Computed values

Si2CN4 (Aea2), +1% uniaxial strain along [010], other dimensions held by r2SCAN meta-GGA => computed smallest direct gap 4.943 eV
cubic Ba2GaTaO6 (Fm-3m, no. 225) by HSE06 hybrid DFT => computed smallest direct gap 5.489 eV
tetragonal KAlTe2 (P42/m, no. 84), +3% biaxial strain in the (001) plane by rVV10 => computed smallest direct gap 2.203 eV
cubic Lu2Ni2O7 (Fd-3m, no. 227) by HSE06 hybrid DFT => computed smallest direct gap 1.918 eV, shear modulus (Hill average) 133.0 GPa, Young's modulus (Hill average) 332.8 GPa, elastic constant C11 386.2 GPa, elastic constant C12 141.0 GPa, elastic constant C44 140.4 GPa
Sn2PbGeSe2Te2 (Pm), -1.6% biaxial strain in the (001) plane by HSE06 hybrid DFT => computed smallest direct gap 0.646 eV
LaTaO4 (Cmc21), -2.4% biaxial strain in the (010) plane by DFT (PBEsol) => computed smallest direct gap 3.758 eV
trigonal CsZnInCl6 (P312, no. 149) by BEEF-vdW => computed smallest direct gap 3.787 eV
2H-GaP, -2.25% biaxial strain in the (11-20) plane by HSE06 hybrid DFT => computed smallest direct gap 1.968 eV; vs experiment: GaP (P63mc): band gap 2.19 eV (nanostructure, film, 10 K, photoluminescence excitation)
monoclinic TlAgCdS2 (P2/c, no. 13) by Hartree-Fock => computed smallest direct gap 8.197 eV
rhombohedral Ba2MgB2O6 (R-3m, no. 166) by GW (G0W0 from PBE) => computed smallest direct gap 6.910 eV
tetragonal BaSnZrTiO6 (P4mm, no. 99), -2.25% biaxial strain in the (001) plane by DFT (PBEsol) => computed smallest direct gap 2.168 eV
monoclinic MgBeSe2 (Cm, no. 8) by HSE12s => computed smallest direct gap 3.986 eV
triclinic Zn6S2TeSe3 (P1, no. 1), -0.75% uniaxial strain along [001] by HSE06 hybrid DFT => computed smallest direct gap 2.469 eV
rhombohedral MgZnS2 (R3m, no. 160), -4.5% biaxial strain in the (0001) plane by AM05 => computed smallest direct gap 2.503 eV
orthorhombic C2N2Te3 (Pnma, no. 62) by r2SCAN+D4 => computed smallest direct gap 1.737 eV
CsScCdCl6 (P312) by evGW0@r2SCAN => computed smallest direct gap 7.630 eV
tetragonal Cs2HfClBr5 (I4mm, no. 107) by r2SCAN+rVV10 => computed smallest direct gap 3.605 eV
LiY2O3H (Immm) by PBEsol+SOC => computed smallest direct gap 3.191 eV
tetragonal LiZn2AlO4 (I-42m, no. 121) by DD-RSH-CAM => computed smallest direct gap 6.433 eV
tetragonal BaMg3Te4 (P4/mmm, no. 123) by HSE06 hybrid DFT => computed smallest direct gap 1.112 eV
monoclinic InGaAlAs3 (Cm, no. 8) by B1WC => computed smallest direct gap 1.340 eV
cubic Ba2SnTiO6 (Fm-3m, no. 225), -1.5% uniaxial strain along [110] by HSE06 hybrid DFT => computed smallest direct gap 4.662 eV, energy relative to the unstrained cell 2.793 meV/atom, uniaxial stress, positive in tension -4.298 GPa
tetragonal SrLa2S2F4 (I4/mmm, no. 139) by AM05 => computed smallest direct gap 1.706 eV
orthorhombic BaSr2CaS4 (Cmmm, no. 65) by PBEsol+D3 => computed smallest direct gap 2.106 eV
rhombohedral In7Te10 (R32, no. 155), at 1.5 GPa by GW (G0W0 from r2SCAN) => computed smallest direct gap 1.911 eV
Mg4Bi2AsPO12 (Amm2) by DFT-LDA => computed smallest direct gap 3.453 eV
monoclinic SnSiS2Se2 (C2, no. 5) by HSE06 hybrid DFT => computed smallest direct gap 2.876 eV
cubic GaNbO4 (F-43m, no. 216), on the lattice of AlNbO4 by MS2 => computed smallest direct gap 5.485 eV
triclinic CsSnSe3 (P-1, no. 2) by HSE06 hybrid DFT => computed smallest direct gap 2.235 eV
MgLa2TiO6 (C2/m) by DD-RSH-CAM => computed smallest direct gap 6.301 eV
Hf3ZrO8 (P-4m2), -1.5% biaxial strain in the (100) plane by HSE06 hybrid DFT => computed smallest direct gap 5.988 eV
rhombohedral Cs3TlF4 (R3m, no. 160), -1% biaxial strain in the (0001) plane by HSE06 hybrid DFT => computed smallest direct gap 5.782 eV, energy relative to the unstrained cell 0.531 meV/atom, mean in-plane stress, positive in tension -0.310 GPa